Computed values

Within r2SCAN meta-GGA, hafnium tin carbide MAX phase is found to have a volume of 17.3 Å³/atom. Within SevenNet-0 (machine-learned potential), RuRh2Pt (I-4m2) is found to have a volume of 14.5 Å³/atom. Within rVV10, NaH$_2$N (P-42$_1$m, tetragonal) is found to have a volume of 9.8 Å³/atom. Experiment gives NaH2N (Fddd) a volume of 11.79 Å³/atom (diffraction). Within r2SCAN meta-GGA, Ti$_4$Pt$_2$In$_5$ (P2/m, monoclinic) is found to have a volume of 19.1 Å³/atom. Lu$_3$TaO$_7$ (Cmcm, orthorhombic) was studied in r2SCAN meta-GGA, where its volume equals 12.5 Å³/atom. BaMo$_2$O$_4$(PO$_4$)$_2$ (P2$_1$/c, monoclinic) was studied in r2SCAN meta-GGA, where its volume equals 13.5 Å³/atom. In the lab, it shows a volume of 13.28 Å³/atom (diffraction). Within MACE-MPA-0 (machine-learned potential), KAlSeTe (I2$_1$2$_1$2$_1$, orthorhombic) (uniaxial strain ε = +1.2% along [010]) is found to have a volume of 33.3 Å³/atom. LaYPd$_6$ (P4/mmm, tetragonal) was studied in r2SCAN meta-GGA, where its volume equals 17.8 Å³/atom. Within r2SCAN+U+rVV10, Ti$_3$SeBr$_7$ (P3, trigonal) is found to have a volume of 27.0 Å³/atom. SrAuScTe$_3$ (Cmcm, orthorhombic) was studied in r2SCAN+rVV10, where its volume equals 28.5 Å³/atom. Pb$_3$SnO (Pm-3m, cubic) was studied in HSE06 hybrid DFT, where its volume equals 25.5 Å³/atom. Within vdW-DF3-opt2, NbBr$_5$ (niobium pentabromide) (P-1, triclinic) is found to have a volume of 30.0 Å³/atom. In experiments on it, the volume is 30.28 Å³/atom (215 K, diffraction). Within r2SCAN+U, Li$_4$Ni$_3$Co$_3$Sn$_2$O$_{16}$ (Cm, monoclinic) is found to have a volume of 9.6 Å³/atom. Within r2SCAN meta-GGA, Ba4(HF2)(PF6)3F4 (P-1) is found to have a volume of 14.0 Å³/atom. Se (selenium) (Cmcm, orthorhombic) was studied in optB86b-vdW, where its volume equals 28.8 Å³/atom. Experiment gives Se (P21/c) a volume of 30.13 Å³/atom (diffraction). W$_2$Mo$_3$ (R-3m, rhombohedral) was studied in r2SCAN meta-GGA, where its volume equals 15.7 Å³/atom. Fe$_3$GeC (C2/c, monoclinic) was studied in r2SCAN meta-GGA, where its volume equals 11.2 Å³/atom. Within DFT-LDA, Fe2Mo3O8 (P63mc) is found to have a volume of 10.4 Å³/atom. In the lab, it shows a volume of 11.20 Å³/atom (diffraction). Within DFT (PBEsol), NaF$_2$ (C2/m, monoclinic) is found to have a volume of 12.8 Å³/atom. Y$_3$AlIn$_2$O$_9$ (Cc, monoclinic) was studied in DFT (PBEsol), where its volume equals 13.0 Å³/atom. Within PET-OMAD-S (machine-learned potential), CdInPS (R3m) (-1.2% uniaxial strain along [0001]) is found to have a volume of 25.0 Å³/atom. PdGeSe (Pca2$_1$, orthorhombic) was studied in r2SCAN meta-GGA, where its volume equals 18.7 Å³/atom. Within DFT (PBEsol), BaTi$_2$TlO$_6$ (Cm, monoclinic) is found to have a volume of 15.3 Å³/atom. Within r2SCAN meta-GGA, a random alloy of Sr0.75Ba0.25Cu2Ga (R-3m) is found to have a volume of 21.2 Å³/atom.